crystal  space group  theory  net magnetization [μ_B/atom]  measured
GaI6U  No. 12  r2SCAN+rVV10  0.0  -
half-Heusler LiInSn  F-43m  r2SCAN  0.0  -
Ga2TeF4  P21/c  r2SCAN+rVV10  0.0  -
gupeiite (triiron silicide)  -  optB86b-vdW  1.2  net moment = 1.2 μB/atom (roughly)